Simulation summary

| Formula | Space group | Case | experiment | Theory | Remark | Highest optical phonon frequency at Γ [1/cm] |
|---|---|---|---|---|---|---|
| rhombohedral BaTiO3 | R3m | +2.25% uniaxial strain along [11-20], other dimensions held | unstrained BaTiO3 (R3m): highest zone-centre phonon 522 cm⁻¹ (single crystal, Raman scattering) | DFT-PBEsol | without LO-TO splitting | 517 |
| Ni-Ta-Mo compound NiTaMo4 | Cmmm | - | - | PET-OMat-S (machine-learned potential) | without LO-TO splitting | 228 |
| tetragonal Ru2Si3 | - | - | - | DFT (r2SCAN) | without LO-TO splitting | 528 |
| HfS2 | R-3m | at 1.5 GPa | HfS2 (1T, P-3m1) at ambient pressure: highest zone-centre phonon 337.4 cm⁻¹ (single crystal, 300 K, Raman scattering) | rev-vdW-DF2 | without LO-TO splitting | 334 |
| Nb3C2 | Cmcm | - | - | SevenNet-l3i5 (machine-learned potential) | without LO-TO splitting | 644 |
| KCu3O2 (potassium copper oxide) | P-3m1 | - | - | MACE-MPA-0 (machine-learned potential) | without LO-TO splitting | 583 |
| D03 Cu3Al | - | - | - | DFT (r2SCAN) | without LO-TO splitting | 300 |
| V2WSi2 (vanadium tungsten silicide) | P4/mbm | - | - | DFT-PBEsol | without LO-TO splitting | 494 |
| SrTiH4 (strontium titanium hydride) | R-3m | - | - | hybrid DFT (HSE06) | without LO-TO splitting | 1532 |
| YAgTe2 (yttrium silver telluride) | P2_12_12_1 | - | - | hybrid DFT (HSE06) | without LO-TO splitting | 186 |
| BaZrPI | R3m | - | - | MACE-MPA-0 (machine-learned potential) | without LO-TO splitting | 264 |
| ScAl2N3 | P3m1 | at 4 GPa | - | DFT-PBEsol | without LO-TO splitting | 785 |
| BaSnF6 (barium tin fluoride) | Cmme | - | - | SevenNet-l3i5+D3(BJ) (machine-learned potential) | without LO-TO splitting | 513 |
| RbCu3SSe | P3m1 | - | - | DFT-PBEsol | without LO-TO splitting | 414 |
| GaAl2BAs4 | R3m | - | - | GFN1-xTB (tight binding) | without LO-TO splitting | 565 |
| Mg3Zn3S2Se4 | Cm | - | - | MACE-MPA-0 (machine-learned potential) | without LO-TO splitting | 324 |
| Nb2VC3 | P-3m1 | - | - | PET-OMAD-S (machine-learned potential) | without LO-TO splitting | 651 |
| Ag2SiSe3 | Cc | - | - | r2SCAN+rVV10 | without LO-TO splitting | 460 |
| Ga2AlB2N5 | Imm2 | at 4 gigapascals | - | r2SCAN+rVV10 | without LO-TO splitting | 1027 |
| CuAlSeS | I212121 | - | - | DFT (r2SCAN) | without LO-TO splitting | 418 |
| Ca2Fe2Ga2C (calcium iron gallium carbide) | C2/m | - | - | PET-OMat-S (machine-learned potential) | without LO-TO splitting | 788 |
| Ti-Mo-Ru compound Ti3MoRu2 | Cmmm | - | - | hybrid DFT (HSE06) | without LO-TO splitting | 296 |
| Ag2Ga2S3Te | C2 | -3% biaxial strain parallel to (001) | - | DFT (r2SCAN) | without LO-TO splitting | 359 |
| Au-Ni-Sn compound Au2NiSn | P4/mmm | - | - | DFT-PBEsol | without LO-TO splitting | 160 |
| ZnMoO4 | C2/c | - | ZnMoO4 (P2/c): highest zone-centre phonon 878 cm⁻¹ (powder, FT-Raman) | DFT-PBEsol | without LO-TO splitting | 867 |
| V3WGa2C2 (vanadium tungsten gallium carbide) | P3m1 | - | - | DFT-PBEsol | without LO-TO splitting | 709 |
| Sc-Mn-Ir-Sn compound Sc2MnIr2Sn | P-3m1 | - | - | DFT-PBEsol | without LO-TO splitting | 265 |
| Ho2O2(SO4) | C2/c | - | - | DFT (r2SCAN) | without LO-TO splitting | 1181 |
| Ag3PS4 | Pmn2_1 | +0.5% biaxial strain parallel to (100) | - | DFT-PBEsol | without LO-TO splitting | 518 |
| ScGe2 | Cmcm | +1.2% uniaxial strain along [001] | - | PET-OMAD-S (machine-learned potential) | without LO-TO splitting | 266 |
| PbBrI | R-3m | +1% biaxial strain parallel to (0001) | - | HSE06+D3 | without LO-TO splitting | 128 |
| Sr2NiCuSb2 | P-6m2 | +2.4% biaxial strain in the (0001) plane, other dimensions held | - | MACE-MPA-0 (machine-learned potential) | without LO-TO splitting | 150 |